Simulation summary

According to r2SCAN meta-GGA, tetragonal La2TiAu3Ge4 (space group P-4m2, #115) has a volume dependence of the magnetic moment, ∂ln m/∂ln V of -0.27 and a bulk modulus under hydrostatic loading of 101 GPa. According to PET-OMat-S (machine-learned potential), orthorhombic BaCaZnAs2 (space group Cmc21, #36) has a heat of formation of -0.99 eV atom⁻¹. At the r2SCAN meta-GGA level, orthorhombic Y3PtO (space group Cmcm, #63) shows a D(EF) of 0.67 per eV per atom. According to r2SCAN meta-GGA, rhombohedral La4PdAgAu2 (space group R-3m, #166) has a principal EFG component Vzz at the Pd site of 2.36 ×10²¹ V/m², an electric field gradient asymmetry η at the palladium nucleus of 0.00, a size of the Pd NMR quadrupolar coupling CQ of 37.6 MHz, a highest pure quadrupole resonance frequency of palladium of 11.3 MHz, a principal EFG component Vzz at the Ag site of -2.67 ×10²¹ V/m² and an electric field gradient asymmetry η at the silver nucleus of 0.00. At the r2SCAN meta-GGA level, orthorhombic La3P2O (space group Pnma, #62) shows a N_5d(EF) of La in states/(eV·La atom) of 1.22, a N_4f(EF) of La in states/(eV·La atom) of 0.12, a N_3p(EF) of P in states/(eV·P atom) of 0.098 and a N_2p(EF) of O in states/(eV·O atom) of 0.10. According to r²SCAN+rVV10, the Pt2Si(100) (ThH2 type)–Cd(0001) interface has an ideal work of separation of 1.87 J/m², a work of adhesion (lesser of the work of separation and twice the metal surface energy) of 0.92 J/m², a contact angle θ of 0 ° and an equilibrium interfacial distance d0 of 2.27 angstrom. At the r²SCAN+rVV10 level, orthorhombic Ba2MnS3 (space group Cmcm, #63) shows a heat of formation of -1.95 eV atom⁻¹. According to r2SCAN meta-GGA, Ca3Al2Ge2 (space group C2/m) has an imaginary part of the interband dielectric function at 3 eV of 13 and an imaginary part of the interband dielectric function at 5 eV of 6.2. According to r2SCAN meta-GGA, orthorhombic CdBeSe2 (space group Pmc21, #26) has an incompressibility of 62 GPa. At the r2SCAN meta-GGA level, Fe5Ir4 (space group I4/mmm) shows a volume of 13.2 Å^3/atom. At the r²SCAN+rVV10 level, OsSb2(010) on a MoSe2(0001) substrate shows an ideal work of separation of 0.356 J/m², a minimum distance across the interface d_min of 3.51 angstrom and an interface dipole potential of -0.0923 eV. According to HSE06 + spin-orbit coupling, monoclinic AuSiAs (space group C2, #5) has an intrinsic Seebeck coefficient at 600 K with DOS scattering of 129 uV/K and an intrinsic Seebeck coefficient at 900 K with DOS scattering of 77 uV/K. According to r²SCAN+rVV10 with HSE06 band edges, a Cu monovacancy in monoclinic C14H8Cu2N6O (space group C2/c, #15) (in equilibrium with the host's decomposition products) (remark: further charges may be stable) has a defect formation energy at mid-gap of 2.48 eV. According to r2SCAN meta-GGA, Y2RhSn4 (space group Amm2) has a CIELAB lightness L* of 77, a CIE 1976 a* coordinate of 0.00, a CIE b* of 2 and a chroma (C*ab) of 2. At the G0W0+BSE level, AlB2N3 (space group Cmc21) shows a ground-state direct-exciton binding energy of 0.483 eV and a RI at 589 nm (incl. excitons) of 2.151. According to r²SCAN+U, iron ludwigite (Fe3O2(BO3)) (space group Pbam, #55) has a largest atomic magnetic moment of 3.97 μ_B, a magnetization of 0.00 T and an energy of the lowest non-ferromagnetic order relative to the ferromagnetic state of -55 meV per magnetic atom. Experimentally, Fe3O2(BO3) (low-temperature charge-ordered ludwigite, doubled c, Pnma) has an ordered moment of 2.74 μB (for Fe, 10 K, neutron powder diffraction). According to r2SCAN meta-GGA, the (010) surface of CuHgSiPS2 (space group C2221) has a surface IP of 5.37 eV. At the r²SCAN+rVV10 level, trigonal CaGa4As4 (space group P-3m1, #164) shows a modulus of elasticity in shear of 46 GPa and an elastic modulus (E) of 112 GPa. At the r²SCAN+U level, tetragonal SrBiMn2O6 (space group I4mm, #107) shows a ρλ figure of merit along the worst transport axis of 32.2 ×10⁻¹⁶ Ω m² and a current spin polarization of 100 %. According to r2SCAN meta-GGA, AgGa3Al2 (space group C2/m) has a shortest Ga–Ga distance of 2.64 angstrom, a nearest-neighbour bond length d(Ga–Al) of 2.70 angstrom and a nearest-neighbour bond length d(Ag–Al) of 2.74 angstrom. At the HSE06 hybrid DFT level, trigonal Pa(SO4)2I (space group P-3m1, #164) shows a theoretical lowest direct bandgap of 1.78 eV, a theoretical fundamental gap including spin–orbit effects of 1.34 eV and a theoretical Eg^dir (with SOC) of 1.34 eV. At the r2SCAN meta-GGA level, hexagonal TaNiP (space group P63/mmc, #194) (using the HfNiP cell parameters) (remark: doubtful: two programs disagree under PBEsol) shows a basal-plane resistivity scaling figure of merit (ρ0λ) of 41.91 10⁻¹⁶ Ω m². According to PET-OMat-S (machine-learned potential), cubic CdCo3V4O12 (space group Im-3, #204) (remark: without LO-TO splitting) has a highest-frequency Γ mode without LO–TO splitting of 711 1/cm. According to r²SCAN+U and HSE06, monoclinic SrCoTeO5 (space group C2/c, #15) has a max. polar LO freq. of 780 1/cm.